Computed values

Formula & Symmetry & System & Method & Cell volume per atom [Å³ per atom] & observed \\
\hline
LuCuO$_{3}$ & R-3c & - & DFT-r2SCAN & 10.4 & - \\
NH$_{4}$HS$_{2}$O$_{7}$ & P2$_{1}$/c & - & r²SCAN+rVV10 & 10.3 & - \\
BaAuZn & Immm & - & DFT-r2SCAN & 28.0 & - \\
CuInGeS$_{4}$ & I-4 & +2% biaxial strain in the (100) plane & DFT-r2SCAN & 22.8 & - \\
Ga5AlB2N8 & P3m1 & at 3 GPa & DFT-r2SCAN & 9.8 & - \\
Na$_{2}$P & P-6m2 & - & DFT-r2SCAN & 23.8 & - \\
RaCrF$_{4}$ & I4/mcm & - & r²SCAN+U & 18.1 & - \\
WAs$_{2}$ (tungsten diarsenide) & C2/m & - & OFR2 & 16.9 & - \\
InVTe3 & R-3m & - & HSE06+D3 & 30.2 & - \\
AgLa$_4$SiN & Cmcm & - & DFT-r2SCAN & 27.8 & - \\
ScTaN2 & P63/mmc & - & DFT-r2SCAN & 10.7 & - \\
BaZnCl$_{4}$ & Pnna & - & r²SCAN+rVV10 & 27.9 & BaZnCl4 (Pbcn): volume 28.37 Å³/atom (diffraction) \\